When HfCuAl5 [P4/mmm] is calculated with r²SCAN, the cell volume per atom is 16.4 A^3/atom.

When LiYF4 [I41/a] is calculated with HSE, the cell volume per atom is 12.0 A^3/atom. As measured, LiYF4 (I41/a) has a volume of 11.93 Å³/atom (diffraction).

We ran r²SCAN on the La-In-Bi compound La6In5Bi [#71] and found that its cell volume per atom is 31.0 A^3/atom.

When Pb5S2Se2Te [C2/m] (-0.75% uniaxial strain along [010]) is calculated with HSE, the cell volume per atom is 29.2 A^3/atom.